{"formula": "Ge0.75Cd0.25Se", "sg": "Pnma", "case": "random alloy", "xc": "HSE06", "remark": "The cell didn't keep the structure that is given, since its atoms moved up to 2.6 Å from their sites and it was strained by 11%, so its values are those of a distorted form", "calculated band-gap energy [eV]": 1.42}
{"formula": "ScTi2N3", "sg": "Immm", "xc": "r2SCAN", "single-axis rms displacement u_rms (Sc, 0 K) [Å]": 0.037, "single-axis rms displacement u_rms (Ti, 0 K) [Å]": 0.039, "single-axis rms displacement u_rms (N, 0 K) [Å]": 0.049}
{"formula": "hexagonal BaGeTeO6", "sg": "P-6c2, No. 188", "case": "Ge on the Te site", "xc": "r2SCAN with HSE06 band edges", "remark": "further charges may be stable", "number of unpaired electrons in the +1 charge state": 1, "number of unpaired electrons in the -1 charge state": 1, "number of unpaired electrons in the -2 charge state": 0.00}
{"formula": "monoclinic NaYZnSe3", "sg": "P21/m, No. 11", "xc": "r2SCAN+rVV10", "shortest Zn–Se distance [Å]": 2.41, "shortest Y–Se distance [Å]": 2.83, "shortest Na–Se distance [Å]": 2.95}
{"formula": "hexagonal Mo3N2", "sg": "P63/mmc, No. 194", "case": "(10-11) face", "xc": "r2SCAN", "surface energy per unit area [J/m²]": 2.77}
{"formula": "cubic calcium fluoride", "sg": "Fm-3m, No. 225", "case": "vacancy on the F sublattice", "xc": "DD-RSH-CAM", "(0/+1) charge transition level above the VBM [eV]": 10.43, "(0/+1) charge transition level below the CBM [eV]": 2.91, "(-1/0) charge transition level above the VBM [eV]": 11.44, "(-1/0) charge transition level below the CBM [eV]": 1.91}
{"formula": "monoclinic Na3Ag3CuCl8", "sg": "C2/m, No. 12", "xc": "r2SCAN", "energy above hull (E_hull) [meV/atom]": 22, "cohesive energy Ec [eV/atom]": 2.97, "density ρ [g/cc]": 3.61}
{"formula": "hexagonal Nb4AuSnC2", "sg": "P-6m2, No. 187", "xc": "r2SCAN", "energy width ΔE of the hyperbolic window [eV]": 0.07, "average interband ε₂ between 800 and 2500 nm": 54}
{"formula": "1T-titanium ditelluride", "expt.": "volume 26.76 Å³/atom (diffraction)", "xc": "HSE06+D3(BJ)", "mean atomic volume [Å^3/atom]": 24.4}
{"formula": "Y2PtSe", "sg": "Cmcm", "xc": "r2SCAN", "average interband ε₂ between 800 and 2500 nm": 17}
{"formula": "orthorhombic VPd3", "sg": "Fmmm, No. 69", "xc": "TPSS", "density of electronic states g(E) within roughly 0.4 eV on either side of the Fermi level [states/eV per atom]": 0.820, "maximum local spin moment [μB]": 0.945}
{"formula": "SnS2", "sg": "R-3m", "case": "interstitial Sn, in the growth that favours it most", "xc": "r2SCAN+rVV10 with HSE06 band edges", "remark": "further charges may be stable", "defect formation energy with EF halfway between the VBM and CBM [eV]": -1.38}